Simulation summary

Crystal, Space group, System, lab value, Theory, Result
rhombohedral Co(IO₃)₃, "R3̄, No. 148", -, -, r2SCAN+rVV10, average volume per atom 15.4 A^3/atom
orthorhombic Sr₃H₃I₂Br, "Pmm2, No. 25", -, -, G0W0@r2SCAN (with r2SCAN's spin-orbit coupling added), "calculated lowest direct energy gap at the G0W0 level including spin–orbit interaction 5.44 eV; calculated ΔEg (direct minus fundamental, SOC-corrected G0W0) 0.11 eV"
tetragonal Cs₂PbI₂Br₂, "I4/mmm, No. 139", -, -, HSE06+D3, calculated smallest valence-to-conduction band separation at the same k-point 2.61 eV; mass density 4.61 g/cm3; signed distance to the hull of all other phases (positive above) 27 meV/atom
tetragonal Li₂Ni₄GeSi, "P4/mmm, No. 123", -, -, r²SCAN, ρ(300 K) for 8 nm × 8 nm wire from r2SCAN 16.6 micro-ohm cm
triclinic LiV₃O₆, "P1̄, No. 2", -, -, r²SCAN, mass density 4.57 g/cm3; cohesive energy per atom 5.82 eV atom⁻¹; total DOS at the Fermi energy 0.241 per eV per atom
zinc blende aluminum arsenide, "F4̄3m, No. 216", "(110) face, slab thickness = 4.1 Å", "AlAs (zincblende, F-43m): surface electron affinity 3.51 eV (298 K)", GGA-PBE, surface electron affinity χ 3.70 eV
Pd, Fm-3m, +0.75% biaxial strain in the (001) plane, "unstrained Pd (Fm-3m): resistivity 10.8 μΩ cm (bulk value); unstrained Pd (fcc, Fm-3m): resistivity 10.2 μΩ cm (298 K)", GGA-PBEsol, phonon contribution to the basal-plane electrical resistivity at 300 K 8.274 micro-ohm cm; phonon resistivity ρph parallel to c at T = 300 K 8.514 micro-ohm cm; EPC constant λ 0.348; average distance an electron travels between collisions at 300 K 7.441 nm
monoclinic VCl₄ (vanadium tetrachloride), "P2/m, No. 10", -, -, r2SCAN+rVV10, mass density 2.77 g/cm3; signed distance to the hull of all other phases (positive above) -16 meV/atom; cohesive energy per atom 3.50 eV atom⁻¹
Tl2I3Br, P4/nmm, -, -, r2SCAN+rVV10, magnetic moment 0.00 Bohr magnetons per atom
tetragonal Rb₂CdIn₄As, "P4/nmm, No. 129", -, -, GGA-PBEsol, average volume per atom 30.1 A^3/atom
rhombohedral NaCu₄As₂, "R3̄m, No. 166", -, -, r2SCAN+rVV10, modulus of rigidity 23.3 GPa; modulus of elasticity 63 GPa
zinc blende cadmium telluride, -, biaxially strained by -1.5% in the (110) plane, "unstrained CdTe (F-43m): electron mobility 1050 cm²/(V s) (295 K), hole mobility 100 cm²/(V s) (295 K)", PBEsol on HSE06 bands+SOC, orientation-averaged electron mobility at 300 K 1314 cm²/Vs; 300 K electron mobility averaged within the strain plane 1304 cm²/Vs; out-of-plane component of the electron mobility μn under in-plane strain (300 K) 1333 cm²/Vs; directionally averaged hole mobility at 300 K 154.6 cm²/Vs; average hole drift mobility in the plane of strain at 300 K 188.5 cm²/Vs; hole mobility μh normal to the plane of strain at 300 K 86.86 cm²/Vs